First-principles data

formula & symmetry & case & measured & method & remark & result \\
\hline
LiCuNb2O6 & R3 & - & - & DFT-r2SCAN & - & NN Nb–O separation 1.88 Å; NN Cu–O separation 1.98 Å; NN Li–O separation 2.04 Å \\
BeZn3Te2S2 & C2, #5 & - & - & HSE06+BSE & - & n_BSE(589 nm) 2.932 \\
RbInPo2 & I4/mcm, #140 & - & - & r2SCAN+rVV10 & - & principal component of the electric field gradient at the rubidium site 3.65 ×10²¹ V/m²; η of the EFG at Rb 0.00; absolute value of the nuclear quadrupole coupling constant of rubidium 11.8 MHz; max. NQR freq. (Rb) 5.89 MHz; principal component of the electric field gradient at the indium site -1.66 ×10²¹ V/m²; η of the EFG at In 0.00 \\
HfCr4In3 & P4/mmm, #123 & - & - & DFT-HSE06 & doubtful: it relaxed to a cell whose proportions differ from the given one's by over 8% & softest optical mode frequency at q = 0 (negative if unstable) 60.50 1/cm \\
SrY2S4 & Cmcm & interstitial H & - & DFT-HSE06 & - & transition level ε(+1/0) measured from the VBM 2.22 eV; transition level ε(+1/0) measured down from the CBM 0.02 eV; transition level ε(0/-1) measured from the VBM 2.22 eV; transition level ε(0/-1) measured down from the CBM 0.02 eV \\
In0.3125Al0.6875As0.1875P0.8125/GaAs1−xPx (x = 0.375) grown on GaAs(001) & - & - & - & HSE06 + SOC & - & band offset CBM(second layer) − CBM(first layer) 0.126 eV; band offset VBM(first layer) − VBM(second layer) -0.585 eV; computed bandgap of the first layer 2.06 eV; computed bandgap of the second layer 1.61 eV \\
NaSi & C2/c, #15 & - & bulk modulus 24 GPa (powder, Murnaghan equation of state) & DFT-r2SCAN & - & bulk modulus (K) 18.0 GPa \\
cubic Mg2Ge & - & - & - & DFT-HSE06 & - & electron Fermi-surface complexity factor calculated with the HSE06 hybrid functional 3.2; effective mass m* of electrons along the axis of smallest mass from the HSE06 hybrid functional 0.26 m_0; HSE06 conduction-band effective mass in the heavy-mass direction 0.26 m_0; smallest HSE06-calculated vertical energy difference between the electron band and the next band near the CB edge 0.51 eV; assured n-type complexity factor calculated with the HSE06 hybrid functional 3.2; assured electron density-of-states effective mass (HSE06) 0.56 m_0 \\
HfIn3N4 & Pm-3m & +1.6% biaxial strain in the (110) plane, other dimensions held & - & MACE-MPA-0 (machine-learned potential) & - & softest optical mode frequency at q = 0 (negative if unstable) -84.74 1/cm \\
Ag3US4 & P2/c & - & - & DFT-r2SCAN & - & Ag 4d orbital occupancy per atom 9.8; centroid of the occupied Ag 4d PDOS (E_VBM = 0) -3.76 eV; U 6d orbital occupancy per atom 2.6; U 5f orbital occupancy per atom 2.9; centroid of the occupied U 5f PDOS (E_VBM = 0) -1.55 eV; S 3p orbital occupancy per atom 4.6 \\
Co2Pt & I4/mmm & - & - & DFT-r2SCAN & - & logarithmic volume derivative of the magnetic moment 0.42; bulk modulus (K) 225 GPa \\
KGaW2O8 & P-3m1 & - & - & r2SCAN shifted to the HSE06 gap & - & no(589 nm) 1.80; index of refraction for c-polarized light (589 nm) 1.85 \\
Ag4NiF7 & P-1 & - & - & r2SCAN+U & - & rigidity modulus 16.0 GPa; modulus of elasticity in tension 44.1 GPa; Poisson's ratio 0.37; theoretical density 6.43 g/cc; bulk modulus (K) 43.7 GPa; universal anisotropy index A^U 5.1 \\
Mg2Au9Zn & P4/mmm, #123 & - & - & DFT-r2SCAN & - & 400–700 nm absorption cross section per volume of a sphere in water in the small-particle limit 25 μm²/μm³; 700–1350 nm absorption cross section per volume of a sphere in water in the small-particle limit 1.4 μm²/μm³ \\
Th2InN & P4/nmm, #129 & spin-orbit: if heavy & - & Eliashberg theory (on r2SCAN's linear response, with PBEsol's spin-orbit correction) & - & isotropic Migdal–Eliashberg critical temperature 0.1 K; superconducting transition temperature from anisotropic Eliashberg theory in r2SCAN, including any correction for spin-orbit coupling 0.3 K; electron-phonon interaction constant λ 0.37; Allen-Dynes logarithmic average frequency ωln (r2SCAN, any SOC correction included) 14.3 meV; Sommerfeld constant from r2SCAN with any spin-orbit coupling correction included 6.35 mJ/(mol K²); London penetration depth λL in the clean limit 94 nm \\
YZnSn & P63/mmc & electrons & - & r2SCAN + SOC & The undoped crystal's own electrons and holes change the coefficient by 10 μV/K or more up to 10²¹ per cm³ at 300 K, up to 10²¹ at 600 K and up to 10²¹ at 900 K, and the second set's often at heavier doping and lower temperature too. Those values hang on the overlap, and on giving electrons and holes the same relaxation time. r2SCAN can close a real gap. HSE06 gives these bands no gap & S (300 K, doping 1e+18 cm⁻³) -14 μV/K; S (300 K, doping 1e+19 cm⁻³) -14 μV/K; S (300 K, doping 1e+20 cm⁻³) -14 μV/K; S (300 K, doping 1e+21 cm⁻³) -10 μV/K \\
HfZr5Rh4Cu2 & I4mm & +4.5% biaxial strain in the (110) plane, other dimensions held & - & DFT-r2SCAN & without LO-TO splitting & maximum zone-center phonon frequency (no LO-TO splitting) 181 1/cm \\
Ta3W & P4/mmm, #123 & - & - & DFT-r2SCAN & - & ρ(300 K) 11 μΩ·cm \\
Rh2CuGe & Fm-3m & - & - & SCAN & - & density of electronic states g(E) within roughly 0.2 eV on either side of the Fermi level 0.362 states/eV per atom; average electron speed at the Fermi level 5.531 10⁵ m/s \\
palmierite-type Ba3V2O8 & - & Pm_Ba defect, site 6c at 0 0 0.21 & - & r2SCAN with HSE06 band edges & - & ZPL for capture of a valence-band hole (initial charge state 0) 4.49 eV; lattice relaxation energy for hole capture by the 0 charge state 1.22 eV; mean phonon energy Eph for capture of a hole by the 0 charge state 71 meV; luminescence band maximum for radiative capture of a hole by the defect with charge 0 3.27 eV; emission linewidth at 300 K for hole capture by the 0 charge state 0.74 eV \\
AgSe3 & I4/mmm, #139 & - & - & DFT-r2SCAN & - & 400–700 nm absorption cross section per volume of a sphere in water in the small-particle limit 17 μm²/μm³; 700–1350 nm absorption cross section per volume of a sphere in water in the small-particle limit 0.71 μm²/μm³ \\
ordered AlP0.5Sb0.5 & R3m, #160 & at 4 GPa & - & DFT-r2SCAN & - & softest optical mode frequency at q = 0 (negative if unstable) 72.96 1/cm; κph(300 K) perpendicular to the c axis 46.01 W/(m·K) \\
Al2AsSb & R3m & -0.5% uniaxial strain along [11-20] & - & DFT-r2SCAN & - & softest optical mode frequency at q = 0 (negative if unstable) 64.83 1/cm; directionally averaged lattice thermal conductivity κL at 300 K 46.56 W/(m·K); κph(300 K) perpendicular to the c axis 49.86 W/(m·K); phonon thermal conductivity along the c-axis at 300 K 39.96 W/(m·K); κl,avg (300 K, no isotope scattering) 47.65 W/(m·K) \\
Pb2LaNbO6 & I4/m, #87 & on the lattice of Ba2LaNbO6 & - & MN12-SX & - & computed lowest direct band-gap energy E_dir 3.119 eV \\
BiGaS3 & Ama2, #40 & - & - & r2SCAN+rVV10 shifted to the HSE06 gap & - & computed E_onset − Eg 0.30 eV; direct-transition absorption onset at α = 10 × 10⁴ cm⁻¹ 3.19 eV; absorption coefficient at 589 nm from direct transitions 0.00 per μm; limiting efficiency of a 0.5-micrometre-thick solar cell based on the direct absorption spectrum 8.6 % \\
Ag6MgF8 & R-3, #148 & - & - & r2SCAN shifted to the HSE06 gap & - & computed E_onset − Eg 0.37 eV; direct-transition absorption onset at α = 10 × 10⁴ cm⁻¹ 4.27 eV; absorption coefficient at 589 nm from direct transitions 0.00 per μm; limiting efficiency of a 0.5-micrometre-thick solar cell based on the direct absorption spectrum 7.5 % \\
Ti2NbAu & P4/mmm & - & - & DFT-PBEsol & - & computed E_gap 0.0 eV \\
CaZr2Ir3 & P4/mmm, #123 & - & - & DFT-r2SCAN & - & rigidity modulus 40.4 GPa; modulus of elasticity in tension 110 GPa; Poisson's ratio 0.36; theoretical density 11.8 g/cc; bulk modulus (K) 131 GPa; universal anisotropy index A^U 1.6 \\
Sc4IrBi2 & I4/mcm, #140 & - & - & DFT-r2SCAN & - & Sc 3d orbital occupancy per atom 1.8; occupied Sc 3d band centre relative to EF -1.82 eV; Ir 5d orbital occupancy per atom 8.0; occupied Ir 5d band centre relative to EF -3.11 eV; Bi 6s orbital occupancy per atom 1.7; occupied Bi 6s band centre relative to EF -10.70 eV \\
BiInSe3(0 1 0) slab & Ama2, #40 & - & - & band alignment in G0W0 (on r2SCAN's bands) & - & surface ionization energy (G0W0) 6.68 eV; EA (G0W0, most stable surface) 4.73 eV \\
chalcopyrite AgGaS2 & I-42d, #122 & +0.75% uniaxial strain along [001] & - & DFT-PBEsol & - & softest optical mode frequency at q = 0 (negative if unstable) 35.73 1/cm \\
ScMnFeB2 & I-4m2, #119 & - & - & DFT-r2SCAN & - & logarithmic volume derivative of the magnetic moment 1.53; bulk modulus (K) 186 GPa \\